DFT results

Q: What does DFT-r2SCAN give for Nd₂AuP₂O (C2/m, No. 12)?
A: The distance between nearest phosphorus atoms is 2.21 angstrom, the Nd–O nearest-neighbor distance is 2.37 angstrom and the Au–P nearest-neighbor distance is 2.41 angstrom.

Task: estimate the DFT-r2SCAN result for MgNiPtIn (F-43m).
Answer: Ni 3d PDOS at EF (states/eV/Ni atom) 0.81, Pt 5d PDOS at EF (states/eV/Pt atom) 0.31, In 5s PDOS at EF (states/eV/In atom) 0.074 and In 5p PDOS at EF (states/eV/In atom) 0.43

Q: What does DFT-r2SCAN give for Rh₃Ga₅ (P1̄, No. 2)?
A: The B0 is 152 GPa.

Q: What does r2SCAN+rVV10 give for La4Sb2O (I4/mmm)?
A: The O quadrupolar coupling magnitude is 3.84 MHz and the highest nuclear quadrupole resonance frequency of oxygen is 1.15 MHz.

Q: What does DFT-r2SCAN give for Y2Cu4InGe3 (P-4m2)?
A: The σ_abs/V for a small spherical nanoparticle in water at λ = 400–700 nm is 15 μm²/μm³ and the σ_abs/V for a small spherical nanoparticle in water at λ = 700–1350 nm is 7.3 μm²/μm³.

Q: What does DFT-r2SCAN give for bismuth indate (Pna2₁, No. 33)?
A: The static dielectric constant κ is 44.7.
Measurements on BiInO3 (Pnma) find a static permittivity of 45 (film, impedance analyser).

Q: What does r2SCAN+rVV10 give for hexagonal GaN (112̄0) covered by InN (101̄0)?
A: The reversible work per unit area to separate the interface into two free surfaces is 1.97 J/m^2, the shortest interatomic distance across the interface is 1.54 angstrom and the interfacial dipole step Δ_dip is -0.07 eV.

Q: What does DFT-r2SCAN give for Na₂PbI₄ (Cmmm, No. 65) ((001) biaxial strain, ε = -2.4%)?
A: The frequency of the lowest Γ-point optical mode (negative values denote imaginary frequencies) is 33.15 1/cm, the one-third of the trace of the high-frequency dielectric tensor is 4.122 and the static refractive index n(0) averaged over directions is 2.030.

Q: What does DFT-HSE06 give for Li₂CaZrCl₈ (P1̄, No. 2)?
A: The computed min. direct gap is 4.52 eV and the computed Eg (with SOC) is 4.39 eV.

Q: What does DFT-HSE06 give for In₃P₂As (101̄0) (P6₃mc, No. 186) (slab thickness = 7.3 Å)?
A: The CBM depth below vacuum is 3.74 eV.

Task: estimate the DFT (LDA) result for Ba2YTaO6 (C2/m).
Answer: computed direct gap Eg,dir 3.623 eV
As measured, Ba2YTaO6 (Fm-3m) has a band gap of 4.6 eV (powder, diffuse reflectance).

Q: What does r2SCAN+rVV10 give for BaAg₂OsBr₈ (P1̄, No. 2)?
A: The formation energy relative to the convex hull is 50 meV/atom, the atomization energy per atom is 3.24 eV per atom, the density is 5.70 g/cm^3 and the formation energy with SOC is -0.828 eV per atom.

Task: estimate the r2SCAN with HSE06 band edges result for Se on Ga's site in chalcopyrite CuGaSe2 (I-42d).
Answer: (+/0) charge transition level above the VBM 0.48 eV, donor ionization energy (+/0) 0.87 eV, acceptor ionization energy (0/-) 0.85 eV and (0/-) charge transition level below the CBM 0.50 eV

Task: estimate the DFT-r2SCAN result for Sr₂PdCuAl₄ (Amm2, No. 38).
Answer: palladium 4d occupation number per atom 9.4, DOS-weighted average of E − EF over occupied Pd 4d states -3.95 eV, copper 3d occupation number per atom 9.7, DOS-weighted average of E − EF over occupied Cu 3d states -3.71 eV, aluminum 3p occupation number per atom 2.6 and DOS-weighted average of E − EF over occupied Al 3p states -2.60 eV

Task: estimate the r2SCAN+rVV10 result for amorphous Ta50Bi45Ge5 oxide (remark: a learned potential made the glass).
Answer: k_min(300 K) in the Cahill-Pohl model 0.58 W/(m·K), high-temperature limit of the Cahill-Pohl minimum thermal conductivity 0.61 W/(m·K), longitudinal sound velocity 3.17 km s⁻¹ and transverse speed of sound 1.75 km s⁻¹

Q: What does HSE06+SOC give for electron carriers in BaSr(O₂)₂ (C2/m, No. 12)?
A: The S (900 K, doping 1e+18 cm⁻³) is -691 uV/K, the S (900 K, doping 1e+19 cm⁻³) is -494 uV/K, the S (900 K, doping 1e+20 cm⁻³) is -305 uV/K and the S (900 K, doping 1e+21 cm⁻³) is -157 uV/K.

Task: estimate the DFT-r2SCAN result for Sr4Ti3GeO12 (P4/mmm).
Answer: net magnetization 0.00 μ_B/atom

Q: What does r2SCAN+U give for Cs₃PuO₄(OH)₂·3H₂O (C2/c, No. 15)?
A: The oxygen 2p occupation number per atom is 4.8, the occupied O 2p band center relative to the valence band maximum is -2.50 eV, the hydrogen 1s occupation number per atom is 0.4 and the occupied H 1s band center relative to the valence band maximum is -6.58 eV.

Q: What does r2SCAN+rVV10 give for Mg₂Ni₃Si Laves phase?
A: The net magnetization is 0.00 μ_B/atom.

Task: estimate the DFT-HSE06 result for TiNbZn₂ (P4/mmm, No. 123) (under uniaxial strain of +1% in the [100] direction).
Answer: frequency of the lowest Γ-point optical mode (negative values denote imaginary frequencies) 159.4 1/cm

Q: What does DFT-r2SCAN give for InAlF6 (R-3)?
A: The rms vibrational amplitude of indium along a single axis at T = 298 K is 0.079 angstrom, the rms vibrational amplitude of aluminum along a single axis at T = 298 K is 0.079 angstrom and the rms vibrational amplitude of fluorine along a single axis at T = 298 K is 0.108 angstrom.

Task: estimate the r2SCAN+rVV10 result for Rb₃KI₄ (P2/c, No. 13).
Answer: average Bader charge of Rb 0.82 e, average Bader charge of K 0.84 e and average Bader charge of I -0.82 e

Q: What does DFT-HSE06 give for Mg3Sc2Rh (P4/mmm)?
A: The volume is 21.0 Å^3/atom.

Task: estimate the DFT-r2SCAN result for KScS₂ (R3̄m, No. 166).
Answer: rms vibrational amplitude of potassium along a single axis at T = 298 K 0.116 angstrom, rms vibrational amplitude of scandium along a single axis at T = 298 K 0.087 angstrom and rms vibrational amplitude of sulfur along a single axis at T = 298 K 0.087 angstrom

Q: What does DFT-PBEsol give for ScIn3Se6 (R3)?
A: The mh* (harmonic average over directions) is 0.704 m_0, the G_Hill is 19.68 GPa, the Hill-averaged Young's modulus is 53.74 GPa, the C11 is 101.0 GPa and the C12 is 58.89 GPa.

Task: estimate the DFT-r2SCAN result for ScMgZrAl (F-43m).
Answer: unscreened Drude plasma frequency ħω_p 2.71 eV, position of the lowest plasmon resonance 4.94 eV, width Δ(ħω) of the transparency band above the plasmon 0.00 eV, −Re(ε)/Im(ε) at a wavelength of 633 nm 0.22, solar absorptance of an opaque sample 43 % and daylight transmittance of a 10 nm film 25 %

Q: What does DFT-HSE06 give for CdI2-type hafnium(IV) selenide?
A: The clamped-ion dielectric permittivity ε(∞) is 8.67, the refractive index (RI) is 2.95, the double refraction is 0.837, the sub-bandgap reflectance is 0.243 and the electronic polarizability is 13.0 Å³ per formula unit.
As measured, it has an electronic permittivity of 8.05 (in the basal plane, infrared reflectivity) and a refractive index of 2.84 (at 589 nm, only one index listed).

Task: estimate the DFT-r2SCAN result for Hf₇ZrO₁₆ (P1, No. 1) (T = 300 K).
Answer: grain-interior phonon thermal conductivity parallel to a at 100 nm grain size 5.7 W/(m·K), grain-interior phonon thermal conductivity parallel to b at 100 nm grain size 5.6 W/(m·K) and single-grain lattice thermal conductivity κl (c axis, 100 nm grain) 5.3 W/(m·K)

Q: What does DFT-r2SCAN give for Sr2MgGa (P4/mmm)?
A: The volume is 32.7 Å^3/atom.

Q: What does DFT-r2SCAN give for Ba2O(SO4) (C2/m)?
A: The shear elastic modulus is 14.0 GPa, the Young's modulus is 37.2 GPa, the Poisson's coefficient ν is 0.33, the density is 4.54 g/cm^3, the incompressibility K is 34.8 GPa and the AU is 4.6.

Q: What does DFT-r2SCAN give for Na2BiAtO6 (P21/c)?
A: The Bi–O nearest-neighbor distance is 2.11 angstrom, the At–O nearest-neighbor distance is 2.13 angstrom and the Na–O nearest-neighbor distance is 2.34 angstrom.

Q: What does Boltzmann equation in r2SCAN give for Mg2CdZn2Se5 (C2) (temperature: 300)?
A: The r2SCAN BTE lattice thermal conductivity at 300 K, averaged over x, y and z is 6.89 W/(m·K), the minimum principal component of κph(300 K) from the BTE at the r²SCAN level is 6.68 W/(m·K), the ratio of κL in the most conductive direction to that in the least conductive at 300 K (Boltzmann transport, r²SCAN) is 1.07, the average relative linewidth ⟨Γ/ω⟩ at 300 K from the r2SCAN phonon Boltzmann equation is 0.97 % and the wave-like tunneling fraction of the lattice thermal conductivity at 300 K from the Boltzmann transport equation with r2SCAN is 1.40 %.